Calculated properties

According to r2SCAN meta-GGA, cubic HfCu₄Zn [No. 216] has a density of states within about 0.2 eV of the Fermi level of 0.172 states/eV per atom, a Drude plasma energy (mean over directions) of 2.103 eV and a resistivity times mean free path, ρλ (mean over directions) of 48.90 10⁻¹⁶ Ω m². According to r²SCAN+U+rVV10, monoclinic TlCdMnCl₅ [No. 15] has a field gradient Vzz (Tl) of 11.0 ×10²¹ V/m², a field gradient's asymmetry (Tl) of 0.21, a field gradient Vzz (Cd) of -7.78 ×10²¹ V/m², a field gradient's asymmetry (Cd) of 0.20, a field gradient Vzz (Mn) of -1.89 ×10²¹ V/m² and a field gradient's asymmetry (Mn) of 0.85. According to DD-RSH-CAM, a vacant strontium site in triclinic Sr₄Hf₃SnO₁₂ [No. 2] (2i site at (0.5, 0.03, 0.25)) has a transition level above valence band (+3/+2) of 0.96 eV, a transition level below conduction band (+3/+2) of 6.31 eV, a transition level above valence band (-1/-2) of 2.05 eV and a transition level below conduction band (-1/-2) of 5.22 eV. According to SCAN+rVV10, hexagonal RbNaS [No. 187] has an energy of formation of -1.22 eV/atom. According to r²SCAN with HSE06 band edges, a substitutional cobalt impurity at the magnesium site in wolframite-type MgMoO₄ (remark: further charges may be stable) has a zero phonon line (electron capture at charge +1) of 2.07 eV, a relaxation energy (electron capture at charge +1) of 0.69 eV, a mean phonon energy (electron capture at charge +1) of 70 meV, a lower bound on the Huang Rhys factor (electron capture at charge +1) of 9.7 and an emission peak if radiative (electron capture at charge +1) of 1.38 eV. At the r2SCAN meta-GGA level, cubic Ca₆Pb₂NH [No. 225] shows a field gradient Vzz (H) of 0.00 ×10²¹ V/m². At the r2SCAN meta-GGA level, orthorhombic SrCaZnP₂ [No. 36] shows a rms displacement along one axis at 0 K (Sr) of 0.043 Å, a rms displacement along one axis at 0 K (Ca) of 0.054 Å, a rms displacement along one axis at 0 K (Zn) of 0.049 Å and a rms displacement along one axis at 0 K (P) of 0.053 Å. According to a hybrid's calculation of manganese's light (HSE06 ΔSCF on r²SCAN+U's structure, scaled to measurement), CaTa4O11 [P6322] has an energy of Mn²⁺'s emission of 2.061 eV. According to HSE06 hybrid DFT, tetragonal Ti₂Ir₂Co₂ZnAl [No. 115] (remark: doubtful: it includes the strain energy of another functional's geometry) has an energy of formation of -0.87 eV/atom. At the r²SCAN shifted to the HSE06 gap level, cubic Na₁₀YbSn₁₂ [No. 217] shows a refractive index at long wavelengths of 3.57, an electronic permittivity of 12.7, a refractive index at 589 nm of 4.33, an onset of direct absorption at 1 per μm of 1.13 eV, a theoretical onset above band gap of 0.07 eV and an onset of direct absorption at 10 per μm of 1.80 eV. At the r2SCAN meta-GGA level, hexagonal Ta₃CrB₈ [No. 191] shows a plasma frequency of 5.33 eV, a rms Fermi velocity of 6.64 ×10⁵ m/s, a resistivity times mean free path of 12.2 ×10⁻¹⁶ Ω m², a lowest plasma frequency of 4.10 eV, a highest plasma frequency of 5.85 eV and a resistivity times mean free path along best axis of 10.2 ×10⁻¹⁶ Ω m². According to HSE06 hybrid DFT, rhombohedral FrPaF₆ [No. 148] has a theoretical band gap of 6.63 eV. At the PET-OMat-S+D3(BJ) (machine-learned potential) level, a sheet of hexagonal YHBrI [No. 186] (4L) shows a cleavage energy of 0.28 J/m2. At the r2SCAN meta-GGA level, L10 PdPt [No. 123] shows a magnetisation of 0.20 T and a spin polarisation at Fermi level of -18 %. At the r2SCAN meta-GGA level, monoclinic Au₈Al₂Ge [No. 12] shows a reflectance (450 nm) of 70 %, a reflectance (550 nm) of 74 %, a reflectance (633 nm) of 76 % and a reflectance (650 nm) of 76 %. At the optB86b-vdW level, tetragonal Ca₂MnO₃Br [No. 129] (remark: not the ground state; doubtful: it includes the strain energy of another functional's geometry) shows an energy of formation of -2.58 eV/atom. At the r2SCAN meta-GGA level, orthorhombic HfZrGa₂ [No. 38] shows an absorption of a small sphere in water (400 to 700 nm) of 15 μm²/μm³ and an absorption of a small sphere in water (700 to 1350 nm) of 7.0 μm²/μm³. At the DFT (PBEsol) level, tetragonal Sc₄HfTiIn₆ [No. 139] (+2.25% biaxial strain parallel to (001)) shows a spin polarisation near the Fermi level of 12.30 %, a largest spin moment on one atom of 0.327 μB, an energy relative to the unstrained cell of 7.136 meV/atom and a mean in-plane stress, positive in tension of 2.361 GPa. According to r2SCAN meta-GGA, the (101) surface of MgMnRh4Ga2 [P4/mmm] (ending in half a plane of MgMn over 2 Rh) has a work function of 3.87 eV. At the HSE06 with spin–orbit coupling level, tetragonal SrSnTa₂O₇ [No. 119] shows a undoped conductivity over relaxation time (a, 900 K) of 0.0037 ×10¹⁸ per Ω m s. At the PET-OMat-S (machine-learned potential) level, cubic Ir₂CuAl [No. 225] shows a bulk modulus of 225 GPa. At the r2SCAN meta-GGA level, Y2CuGa12 [P4/nbm] shows a nearest neighbours (Ga–Ga) of 2.41 Å, a nearest neighbours (Cu–Ga) of 2.50 Å and a nearest neighbours (Y–Ga) of 3.11 Å. According to r²SCAN with spin–orbit coupling, holes in LSO (Lu₂SiO₅) has a Seebeck coefficient at 900 K (doping 1e+18 per cm³) of 769 μV/K, a Seebeck coefficient at 900 K (doping 1e+19 per cm³) of 571 μV/K, a Seebeck coefficient at 900 K (doping 1e+20 per cm³) of 372 μV/K and a Seebeck coefficient at 900 K (doping 1e+21 per cm³) of 165 μV/K. At the r2SCAN meta-GGA level, tetragonal Mg₂NiCu [No. 123] shows an energy of formation of -0.07 eV/atom.